DFT results

| compound | space group | system | functional | remark | result | experiment |
|---|---|---|---|---|---|---|
| NiGa3 | Pnma, #62 | - | r²SCAN | - | nickel electric field gradient (Vzz) -0.84 ×10²¹ V/m²; EFG asymmetry parameter η at the Ni site 0.13; absolute value of eQV_zz/h at the nickel nucleus 3.31 MHz; highest Ni NQR frequency 1.66 MHz | - |
| BaCa2Ir | Cmcm, #63 | - | r²SCAN+rVV10 | - | Ba 5d contribution to N(EF) in states per eV per Ba atom 0.79; Ca 3d contribution to N(EF) in states per eV per Ca atom 0.30; Ir 5d contribution to N(EF) in states per eV per Ir atom 0.27 | - |
| wurtzite ZnO | P6_3mc, #186 | complex of Li replacing Zn and Cl replacing O (Li_Zn–Cl_O) | r²SCAN | - | lowest calculated energy vs. the NN pair (charge 0, separation 3.23 Å) 0.42 eV; lowest calculated energy vs. the NN pair (charge 0, separation 3.79 Å) 0.46 eV; lowest calculated energy vs. the NN pair (charge 0, separation 4.57 Å) 0.46 eV | - |
| BaSrPdO3 | C2/m | - | r²SCAN | - | elastic modulus c11 202 GPa; elastic modulus c12 61.4 GPa; elastic modulus c13 61.9 GPa; elastic modulus c22 240 GPa; elastic modulus c23 60.7 GPa; elastic modulus c33 135 GPa | - |
| Np(P2S6)2 | I41/a | - | r²SCAN | - | formation enthalpy -0.56 eV/atom | - |
| Rb2ZnCl4 | Pnma | - | r²SCAN+rVV10 | - | volume 29.2 Å3/atom | volume = 30.66 Å³/atom (diffraction) |
| chalcopyrite MgSiP2 | I-42d, #122 | - | r²SCAN | - | binding energy Eb of the Frohlich hole polaron 18 meV; electron polaron binding energy (Fröhlich model) 16 meV | - |
| Sr2Pd4AgSn3 | P-4m2, #115 | - | r²SCAN | - | Poisson's ratio (μ) 0.42; ρ 7.74 g/cm3; B 79.9 GPa | - |
| SrZnOTe | P6_3mc, #186 | - | r²SCAN | - | strontium phonon band centre 121 1/cm; zinc phonon band centre 155 1/cm; oxygen phonon band centre 354 1/cm; tellurium phonon band centre 106 1/cm | - |
| AgZnAsS3 | Cc, #9 | neutral Ag monovacancy (V_Ag), Ag-rich | r²SCAN | - | defect formation energy 1.17 eV | - |
| Cd6TeS5 | P31m, #157 | - | Stillinger-Weber (force field) | without LO-TO splitting | ω_max(Γ) 376 1/cm | - |
| Pb3S2Br2 | C2/m | (110) surface, 8.0 Å film | r²SCAN | - | surface electron affinity (EA) 3.26 eV | - |
| NaAg2IrCl6 | R-3, #148 | - | r²SCAN | - | electron effective mass m* 2.80 mₑ | - |
| Sr3Ag4Ga4 (105) surface | Immm, #71 | - | r²SCAN | - | workfunction 3.20 eV | - |
| PdGeS3 | C2/m | interstitial H, in the growth that favours it most | r²SCAN+rVV10 with HSE06 band edges | - | defect formation energy ΔHD,q (q = +1, EF = EV) -0.03 eV; defect formation energy ΔHD,q (q = -1, EF = EV) 3.75 eV | - |
| GdCo3B2 | P6/mmm, #191 | - | r²SCAN | - | ρ 9.09 g/cm3; formation energy ΔEcp relative to the most competing phases 36 meV/atom; energy of cohesion 5.46 eV/atom; total DOS at the Fermi energy 0.34 per eV per atom | - |
| Fm-3m Co2MnSn(100)/Ima2 Ba2In2O5(100) interface | - | - | r²SCAN+rVV10 | - | d_min (film–substrate) 1.80 Å | - |
| I4_1/amd Sn(110)/P6_3mc GaN(10-10) interface | - | - | r²SCAN+rVV10 | - | d_min (film–substrate) 2.23 Å; interface dipole barrier 0.10 eV | - |
| Ba2Y(CO3)2F3 | Pbcn, #60 | antisite Ba on the Y sublattice (Ba_Y) | r²SCAN with HSE06 band edges | further charges may be stable | zero-phonon line (ZPL) for electron capture at q = 0 5.62 eV; Franck–Condon shift for electron capture at charge 0 1.25 eV; average phonon energy ⟨ħω⟩ for electron trapping at a defect of charge 0 80 meV; classical activation energy for non-radiative electron capture by a centre of charge 0 3.83 eV; peak emission energy Eem for electron capture at charge 0 (if radiative) 4.37 eV; FWHM at 300 K of the luminescence from electron capture by a centre of charge 0 0.78 eV | - |
| antiperovskite Fe3NiN | - | - | r²SCAN | - | calculated VBM–CBM gap 0.00 eV | - |
| film of I4/m Nb5Te4(100) on I4/mmm La2O2Te(103) | - | - | r²SCAN+rVV10 with HSE06 band edges | this method failed a lab check: a barrier's change between two metals on one substrate | electron injection barrier 2.16 eV; hole injection barrier 0.462 eV | - |
| CoNiSi4 | R-3m, #166 | spin-orbit: if heavy | r²SCAN with the coupling to phonons | - | Sommerfeld constant from r2SCAN with any spin-orbit coupling correction included 2.89 mJ/(mol K²) | - |
| YbAu2Si2 | I4/mmm, #139 | - | r²SCAN | - | bare conduction-electron plasma energy Ep 4.73 eV; minimum Drude plasma frequency over polarization directions 4.61 eV; lowest plasmon frequency 15.31 eV; solar absorptivity of the opaque material 44 %; visible light transmittance of a 10 nm film 31 %; hyperbolic bandwidth 0.00 eV | - |
| BaMgS2 | P21/c | - | r²SCAN+rVV10 shifted to the HSE06 gap | - | E_onset (direct absorption, α = 1/μm) 3.71 eV; calculated onset energy in excess of the band gap Eg 0.48 eV; E_onset (direct absorption, α = 10/μm) 4.55 eV; direct-transition absorption coefficient α(589 nm) 0.00 per μm; photovoltaic efficiency limit of a 0.5 μm film from direct optical transitions 0.8 % | - |
| RbBiZn2Br8 | R-3, #148 | - | r²SCAN+rVV10 | - | formation enthalpy -1.10 eV/atom | - |
| Hf2S | P63/mmc | -1.2% uniaxial strain along [11-20] | HSE | - | volume 19.3 Å3/atom | - |
| K2Pb2TeS2 | C2/m, #12 | - | r²SCAN+rVV10 | - | minimum Pb–S interatomic distance 2.65 Å; minimum Pb–Te interatomic distance 3.14 Å; NN K–K separation 3.37 Å | - |
| Al5As4Sb | I-4 | +0.75% uniaxial strain along [001] | HSE | - | calculated minimum direct band gap 2.367 eV; orientationally averaged effective hole mass (harmonic average) 0.264 mₑ; strain-induced change in total energy 0.316 meV/atom; uniaxial stress (+ tensile, − compressive) 0.617 GPa | - |
| Ag2CdGeTe2Se2 | C2, #5 | - | HSE06+SOC | - | intrinsic conductivity per unit relaxation time (σ/τ) along the best-conducting principal axis at T = 600 K 0.0047 ×10¹⁸ per Ω m s; intrinsic conductivity per unit relaxation time (σ/τ) along the best-conducting principal axis at T = 900 K 0.077 ×10¹⁸ per Ω m s; σ/τ (no doping, second principal direction, T = 600 K) 0.0046 ×10¹⁸ per Ω m s; σ/τ (no doping, second principal direction, T = 900 K) 0.075 ×10¹⁸ per Ω m s; undoped electrical conductivity normalised by relaxation time τ (third principal axis, 600 K) 0.0041 ×10¹⁸ per Ω m s; undoped electrical conductivity normalised by relaxation time τ (third principal axis, 900 K) 0.071 ×10¹⁸ per Ω m s | - |
| CdSiAs1.25P0.75 | I-42d | random alloy | HSE | - | calculated VBM–CBM gap 1.80 eV | - |
| Ti3CuZn2 | P4/mmm, #123 | neutral Ti monovacancy (V_Ti) (next to 4 Cu, 4 Ti and 4 Zn), supercell of 24 atoms | HISS | - | electronic DOS in a window of about ±0.4 eV centered on the Fermi energy 0.694 states/eV per atom | - |
| Ra2LuNpO6 | Fm-3m, #225 | - | r²SCAN | - | magnetization M 0.00 Bohr magnetons per atom | - |